Q: What does r²SCAN+rVV10 give for In₂GaAs₃ (I4̄m2)?
A: The LTC in the direction of easiest heat flow at 300 K from the phonon Boltzmann equation at the r2SCAN level is 18.57 W/(m K).

Q: What does DFT-r2SCAN give for Mn2TiSi (Fm-3m)?
A: The ρ is 6.49 g cm⁻³, the energy above the convex hull of competing phases is 90 meV/atom, the cohesion energy is 4.36 eV atom⁻¹ and the electronic density of states at the Fermi level N(EF) is 0.64 per eV per atom.

Q: What does r²SCAN with HSE06 band edges give for a sulfur dopant on a fluorine site (S_F) in beta-yttrium(III) fluoride (Wyckoff 4c, x = 0.48, y = 0.25, z = 0.91, in the chemical potential limit that most favors the defect) (remark: further charges may be stable)?
A: The formation energy (charge +3, Fermi level at VBM) is -6.14 eV, the formation energy (charge +2, Fermi level at VBM) is -3.42 eV, the formation energy (charge +1, Fermi level at VBM) is -0.56 eV, the formation energy (charge 0, Fermi level at VBM) is 2.79 eV and the formation energy (charge -1, Fermi level at VBM) is 8.05 eV.

Task: estimate the r²SCAN+rVV10 with HSE06 band edges result for the Sr₂ZnN₂ (001)/PbTi₃O₇ (001) interface.
Answer: VBO (film relative to the substrate) 1.65 eV and CBO (film relative to the substrate) -0.0121 eV

Task: estimate the DFT-PBEsol result for CuMoO4-III (P-1) (-4.5% biaxial strain in the (010) plane) (remark: not the ground state; doubtful; without LO-TO splitting).
Answer: highest phonon wavenumber at q = 0 (without LO–TO splitting) 857 cm^-1

Q: What does DFT (LDA) give for InGaAlN₃ (Cmc2₁)?
A: The V/N is 12.1 Å3/atom.

Task: estimate the DFT-HSE06 result for Na₃ClI₂ (Imm2).
Answer: V/N 39.4 Å3/atom

Task: estimate the DFT-r2SCAN result for Ta₇Nb₂ (P3̄m1).
Answer: avg. Im ε_inter for λ from 800 to 2500 nm 11

Q: What does r²SCAN+rVV10 give for Pm-3m PdCu3(110) on F-43m HfPdSn(110)?
A: The shortest interatomic distance across the interface is 2.56 Å and the interface dipole potential is 0.02 eV.

Task: estimate the DFT-r2SCAN result for Ni₃Cu₄Zn₂ (C2/m).
Answer: E_form -0.07 eV atom⁻¹

Task: estimate the DFT-r2SCAN result for La4Ga3Ge (Pmm2).
Answer: E_form -0.78 eV atom⁻¹

Q: What does PET-OMAD-S (machine-learned potential) give for Pb₃Sn₂Se₂Te₃ (R3m)?
A: The bulk elastic modulus is 44 GPa.

Q: What does BEEF-vdW give for Pb₂SnSSe₂ (P3̄m1) ((101̄0) biaxial strain, ε = -2%)?
A: The strain energy is 6.133 meV/atom and the mean in-plane stress σ∥ (positive = tensile) is -1.683 GPa.

Q: What does DFT-r2SCAN give for BaAg₂PbF₈ (I4̄)?
A: The electron mass m* in the basal (ab) plane is 0.62 m_0 and the electron mass parallel to the c-axis is 0.57 m_0.

Task: estimate the DFT-HSE06 result for Ca₃Fe₂Zr₂SiO₁₂ (I4₁/acd).
Answer: calculated electronic band gap 4.35 eV

Task: estimate the DFT-HSE06 result for a carbon dopant on an oxygen site paired with a sulfur dopant on an oxygen site (C_O–S_O) in m-hafnium(IV) oxide (remark: a level of C_O–S_O may be missing).
Answer: (1+/2+) CTL above the VBM 2.64 eV, (1+/2+) CTL below the CBM 3.05 eV, (0/1+) CTL above the VBM 3.03 eV, (0/1+) CTL below the CBM 2.65 eV, (2-/0) CTL above the VBM 3.83 eV and (2-/0) CTL below the CBM 1.86 eV

Task: estimate the r²SCAN shifted to the HSE06 gap + SOC result for Cs₄CaU₃O₁₂ (Im3̄m).
Answer: long-wavelength refractive index 2.04, electronic contribution to the dielectric constant 4.16, index of refraction n for 589 nm light 2.11, Abbe number 20, threshold energy for direct absorption of 1 per micrometer 3.36 eV and calculated absorption threshold measured from the band-gap energy 0.26 eV

Task: estimate the DFT-r2SCAN result for Ba₂ScIrO₆ (Fm3̄m).
Answer: mean Bader atomic volume of barium 21.1 Å3, mean Bader atomic volume of scandium 8.2 Å3, mean Bader atomic volume of iridium 11.0 Å3 and mean Bader atomic volume of oxygen 12.3 Å3

Q: What does r²SCAN+rVV10 with HSE06 band edges give for a chlorine dopant on an oxygen site (Cl_O) in ε-molybdic anhydride (2e site (0.23, 0.25, 0.45)) (remark: further charges may be stable)?
A: The (0/1+) CTL above the VBM is 2.15 eV and the (0/1+) CTL below the CBM is 1.13 eV.

Q: What does DFT-r2SCAN give for Y₅Ru (C2/m)?
A: The V/N is 29.0 Å3/atom.

Task: estimate the PET-OMat-S (machine-learned potential) result for TaIrSi (F4̄3m).
Answer: V/N 17.6 Å3/atom
Measurements on TaIrSi (Pnma) find a volume of 14.64 Å³/atom (diffraction).

Q: What does r²SCAN+rVV10 shifted to the HSE06 gap give for C₇H₅CuN₆S (P2₁/c)?
A: The calculated absorption threshold measured from the band-gap energy is 0.06 eV, the threshold energy for direct absorption of 10 per micrometer is 2.68 eV, the direct contribution to the absorption coefficient at 589 nm is 5.9 per μm and the maximum theoretical PV efficiency for a 0.5-micrometer-thick absorber (direct absorption only) is 26.0 %.

Task: estimate the r²SCAN with HSE06 band edges result for a vacant oxygen site (Va_O) in strontium yttrate (Fd3̄m) (remark: further charges may be stable).
Answer: emission FWHM at 300 K for electron capture in charge state +2 0.55 eV

Task: estimate the r²SCAN + SOC result for p-type carriers in wolframite-type magnesium molybdate (P2/c).
Answer: thermopower at 300 K for a doping level of 1e+18 cm⁻³ 731 μV K⁻¹, thermopower at 300 K for a doping level of 1e+19 cm⁻³ 533 μV K⁻¹, thermopower at 300 K for a doping level of 1e+20 cm⁻³ 339 μV K⁻¹ and thermopower at 300 K for a doping level of 1e+21 cm⁻³ 160 μV K⁻¹

Task: estimate the DFT-r2SCAN result for YSc₃Pd₈Cu₄ (Immm) (+1.5% axial strain in the [001] direction).
Answer: a 5.805 Å, unit cell dimension b 7.354 Å, c-axis lattice parameter 11.79 Å, ρ 8.768 g cm⁻³, average nearest-neighbor distance 2.731 Å and minimum distance from Cu to its nearest neighbors 2.707 Å

Task: estimate the r²SCAN+U+rVV10 result for Fe₂O(BO₃) warwickite (P2₁/c).
Answer: V/N 9.9 Å3/atom
Experiment gives Fe2O(BO3) (P21/c) a volume of 9.83 Å³/atom (diffraction).

Task: estimate the DFT-r2SCAN result for AgTaWO₆ (R3) (remark: signs depend on the cell's orientation).
Answer: Pockels tensor component r33 39.3 pm/V, Pockels tensor component r51 34.9 pm/V, Pockels tensor component r13 20.4 pm/V, Pockels tensor component r22 19.8 pm/V, Pockels tensor component r11 12.6 pm/V and Pockels tensor component r41 6.14 pm/V

Q: What does DFT-r2SCAN give for a random mixed crystal of Cr₂Ga₀.₂₅Ge₀.₇₅C (P6₃/mmc)?
A: The average sphere-integrated spin moment magnitude per Cr atom is 1.89 μB, the average sphere-integrated spin moment magnitude per Ge atom is 0.10 μB and the average sphere-integrated spin moment magnitude per Ga atom is 0.08 μB.

Task: estimate the DFT-r2SCAN result for La₃ZnIn (Cmcm).
Answer: shear modulus of elasticity 19.7 GPa, E 50.5 GPa, Poisson's ratio ν 0.28, ρ 6.40 g cm⁻³, B 38.4 GPa and universal anisotropy factor AU 1.6

Task: estimate the DFT-r2SCAN result for a (101̄7)-oriented ordered DySe₀.₅S₀.₅ surface (R3̄m).
Answer: E_vac − EF 3.21 eV

Task: estimate the DFT-r2SCAN result for a sulfur dopant on an oxygen site paired with interstitial gallium (S_O–Gaᵢ) in monoclinic gallium sesquioxide (remark: S_O–Ga_i(+5) may not be converged; S_O–Ga_i(+3) may not be converged).
Answer: (3+/5+) CTL above the VBM -0.01 eV

Task: estimate the r²SCAN+U result for a (0 0 1)-oriented Fe(SeO₃)F surface (P2₁/c) (top layer O, then Se).
Answer: atom-projected moment m of the Fe atoms closest to the surface 3.96 μB